{"compound": "LuScSi", "space_group": "I4/mmm, no. 139", "method": "MACE-MPA-0 (machine-learned potential)", "lowest optical-branch frequency at the BZ center (negative for an imaginary mode) [cm-1]": 63.16}
{"compound": "TiPdAu2", "space_group": "Pmmn, no. 59", "method": "EAM (force field)", "lowest optical-branch frequency at the BZ center (negative for an imaginary mode) [cm-1]": 53.43}
{"compound": "Hf4SnPN2", "space_group": "P-6m2, no. 187", "method": "HSE06", "lowest optical-branch frequency at the BZ center (negative for an imaginary mode) [cm-1]": 71.38}
{"compound": "BaHfBi2", "space_group": "R-3m, no. 166", "method": "HSE06", "lowest optical-branch frequency at the BZ center (negative for an imaginary mode) [cm-1]": 70.92}
{"compound": "A15 Ti3Ir", "method": "HSE12s", "lowest optical-branch frequency at the BZ center (negative for an imaginary mode) [cm-1]": 95.77}
{"compound": "GaAs (gallium arsenide)", "system": "under uniaxial strain of +2.4% in the [111] direction", "method": "GFN1-xTB (tight binding)", "lowest optical-branch frequency at the BZ center (negative for an imaginary mode) [cm-1]": 199.4}
{"compound": "W2CuGa", "space_group": "Pmmm, no. 47", "method": "optPBE-vdW", "lowest optical-branch frequency at the BZ center (negative for an imaginary mode) [cm-1]": -52.98}
{"compound": "Ag2MgHgF6", "space_group": "R-3", "method": "r2SCAN", "lowest optical-branch frequency at the BZ center (negative for an imaginary mode) [cm-1]": 29.64, "mean electronic dielectric constant ε_∞": 2.959, "orientationally averaged refractive index in the long-wavelength limit": 1.720}
{"compound": "Ca4Mn4Sn3Ge", "space_group": "I4mm, no. 107", "system": "with the lattice vectors of Sr4Mn4Sn3Ge", "method": "PBEsol", "lowest optical-branch frequency at the BZ center (negative for an imaginary mode) [cm-1]": 57.04}
{"compound": "Ti3Co", "space_group": "Immm, no. 71", "method": "CHGNet 0.3.0 (machine-learned potential)", "lowest optical-branch frequency at the BZ center (negative for an imaginary mode) [cm-1]": -38.57}
{"compound": "Y2AsN", "space_group": "P4/mmm, no. 123", "method": "r2SCAN", "lowest optical-branch frequency at the BZ center (negative for an imaginary mode) [cm-1]": -187.2}
{"compound": "Na2HgSiS4", "space_group": "I-42m, no. 121", "method": "r2SCAN", "lowest optical-branch frequency at the BZ center (negative for an imaginary mode) [cm-1]": 44.95}
{"compound": "CaAu2Si2", "space_group": "I4/mmm, no. 139", "method": "PET-MAD-S 1.6 (machine-learned potential)", "lowest optical-branch frequency at the BZ center (negative for an imaginary mode) [cm-1]": 42.20}
{"compound": "coesite (silica)", "space_group": "C2/c, no. 15", "system": "ε_biax = +1% in the (010) plane", "method": "r2SCAN", "lowest optical-branch frequency at the BZ center (negative for an imaginary mode) [cm-1]": 74.33, "mean electronic dielectric constant ε_∞": 2.527, "orientationally averaged refractive index in the long-wavelength limit": 1.590, "measured": "unstrained SiO2 (amorphous): electronic permittivity = 2.25; unstrained SiO2 (coesite, C2/c): refractive index = 1.596 (single value)"}
{"compound": "CaAu3SnGe", "space_group": "P-6m2, no. 187", "method": "rev-vdW-DF2", "lowest optical-branch frequency at the BZ center (negative for an imaginary mode) [cm-1]": -58.33}
{"compound": "Mg2Te3O", "space_group": "P21, no. 4", "method": "PBEsol", "lowest optical-branch frequency at the BZ center (negative for an imaginary mode) [cm-1]": 42.38}
{"compound": "In4PSb3", "space_group": "R3m, no. 160", "system": "(0001)-plane biaxial strain: -4.5%, cell clamped out of plane", "method": "r2SCAN", "lowest optical-branch frequency at the BZ center (negative for an imaginary mode) [cm-1]": 24.13}
{"compound": "Cu2ZnSiS2Te2", "space_group": "C2, no. 5", "system": "(001)-plane biaxial strain: +1.5%, cell clamped out of plane", "method": "HSE06", "lowest optical-branch frequency at the BZ center (negative for an imaginary mode) [cm-1]": 67.33}
{"compound": "LuAuTe2", "space_group": "R-3m, no. 166", "method": "r2SCAN", "lowest optical-branch frequency at the BZ center (negative for an imaginary mode) [cm-1]": 43.50}
{"compound": "BiGaO3", "space_group": "Pcca, no. 54", "system": "under uniaxial strain of -2.4% in the [001] direction", "method": "PBEsol", "lowest optical-branch frequency at the BZ center (negative for an imaginary mode) [cm-1]": 29.81, "mean electronic dielectric constant ε_∞": 5.380, "orientationally averaged refractive index in the long-wavelength limit": 2.320}
{"compound": "PdPt2Sb2", "space_group": "R-3m, no. 166", "system": "under uniaxial strain of -1% in the [1-100] direction", "method": "PET-OMat-S (machine-learned potential)", "lowest optical-branch frequency at the BZ center (negative for an imaginary mode) [cm-1]": 59.18}
{"compound": "TaNb2S6H3", "space_group": "Cm, no. 8", "system": "with the lattice vectors of TaNb2Se6H3", "method": "HSE06+D3(BJ)", "lowest optical-branch frequency at the BZ center (negative for an imaginary mode) [cm-1]": 144.8}
{"compound": "NaBeAs", "space_group": "P-6m2", "method": "PET-OMAD-S (machine-learned potential)", "lowest optical-branch frequency at the BZ center (negative for an imaginary mode) [cm-1]": 124.1}
{"compound": "MgSnS2", "space_group": "P3m1, no. 156", "method": "PBEsol", "lowest optical-branch frequency at the BZ center (negative for an imaginary mode) [cm-1]": 65.26, "mean electronic dielectric constant ε_∞": 7.694, "orientationally averaged refractive index in the long-wavelength limit": 2.774}
{"compound": "Cd2ZnSe3", "space_group": "I-4m2, no. 119", "system": "6 GPa", "method": "PBEsol", "lowest optical-branch frequency at the BZ center (negative for an imaginary mode) [cm-1]": 22.11, "isotropic average of the lattice thermal conductivity tensor at room temperature [W/(m K)]": 1.629, "lattice thermal conductivity perpendicular to the c axis at room temperature [W/(m K)]": 1.861, "average lattice thermal conductivity of the isotopically pure crystal at room temperature [W/(m K)]": 1.641, "measured": "Cd2ZnSe3 (alloy, P63mc) at ambient pressure: thermal conductivity = 2.449 W/(m K) (295 K, photopyroelectric diffusivity and effusivity)"}
{"compound": "ramsdellite TiO2", "space_group": "Pnma", "system": "at 20 GPa", "method": "HSE06", "lowest optical-branch frequency at the BZ center (negative for an imaginary mode) [cm-1]": 159.3}
{"compound": "TaMn2Ga", "space_group": "P4/mmm", "method": "PET-OMat-S (machine-learned potential)", "lowest optical-branch frequency at the BZ center (negative for an imaginary mode) [cm-1]": 145.3}
{"compound": "Ca2AuGa3", "space_group": "Cm, no. 8", "method": "PET-OMat-S (machine-learned potential)", "lowest optical-branch frequency at the BZ center (negative for an imaginary mode) [cm-1]": 69.22}
{"compound": "Pd3CoPtNi5", "space_group": "Pm, no. 6", "method": "EAM (force field)", "lowest optical-branch frequency at the BZ center (negative for an imaginary mode) [cm-1]": 67.03}
{"compound": "GeSi4", "space_group": "I-4m2, no. 119", "system": "0.5 GPa", "method": "PET-OMAD-S (machine-learned potential)", "lowest optical-branch frequency at the BZ center (negative for an imaginary mode) [cm-1]": 79.18}
{"compound": "ZrRu4Al3", "space_group": "P4/mmm", "method": "PBEsol", "lowest optical-branch frequency at the BZ center (negative for an imaginary mode) [cm-1]": 130.4, "ρ_ph(300 K) in the ab plane [uOhm cm]": 14.82, "phonon-induced electrical resistivity in the c direction at room temperature [uOhm cm]": 14.40, "e-ph coupling constant": 0.325, "mean free path l_e of conduction electrons at room temperature [nm]": 6.599}
{"compound": "Y2Ga2Se", "space_group": "R-3m, no. 166", "method": "PET-OMat-S (machine-learned potential)", "lowest optical-branch frequency at the BZ center (negative for an imaginary mode) [cm-1]": 117.5}